[PET-OMat-S (machine-learned potential)] Mg2Ni10AsP3 in C2: volume per atom = 12.7 Å3/atom
[PET-MAD-S 1.6 (machine-learned potential)] rhombohedral Ag1 Ca2 Cl6 Li1 in R3, +2% biaxial strain parallel to (0001): volume per atom = 25.0 Å3/atom
[DFT (r2SCAN)] Fr2SiO2(OH)2 in P-1: volume per atom = 17.1 Å3/atom
[DFT (r2SCAN)] tetragonal La16 Ni8 O33 in I-4: volume per atom = 13.3 Å3/atom
[OFR2] hexagonal Au1 Hg4 Zr1 in P6/mmm: volume per atom = 20.6 Å3/atom
[DFT (PBEsol)] fluorite-type PtAl2: volume per atom = 17.1 Å3/atom; vs expt.: volume 17.20 Å³/atom (diffraction)
[DFT (r2SCAN)] monoclinic Cr1 Na2 S4 U1 in P2/m: volume per atom = 21.2 Å3/atom
[r2SCAN+rVV10] hexagonal Mo1 S2 in P-6m2: volume per atom = 19.8 Å3/atom; vs expt.: Mo1 S2 (R3m): volume 17.61 Å³/atom (diffraction)